DFT results

Mn2CoGa in P4mm, using the Mn2CoAl cell parameters | PBEsol+SOC | magnetic moment: 1.69 μB/atom [experiment: unstrained Mn2CoGa (F-43m): saturation moment per atom = 0.5125 μB (polycrystal, 5 K, SQUID VSM magnetisation)]
PbMn5Br12 in C2/m | r2SCAN+U+rVV10 | energy above hull: 19 meV/atom | density: 4.70 g/cm³ | formation energy with spin-orbit coupling: -1.187 eV/atom
(11-26)-oriented GaSn2Bi surface in R3m | DFT (r2SCAN) | surface energy: 0.53 J/m2
Li3YBi2 in P-3m1 | DFT (r2SCAN) | volume: 22.7 Å³/atom
Mn3Ni4Ga in I4/mmm | DFT (r2SCAN) | quadrupole coupling size (Ga): 4.63 MHz | highest NQR line (Ga): 2.31 MHz
CrVO3 in R-3 | r2SCAN+U (remark: without LO-TO splitting) | highest zone-center phonon: 668 cm-1
SrMnCoAs2 in I-4m2 | DFT (r2SCAN) | bulk modulus: 55 GPa
Sc2ZrN2 in R-3m | r2SCAN+D3(BJ) | lowest optical phonon at the zone centre (negative if imaginary): 155.4 cm⁻¹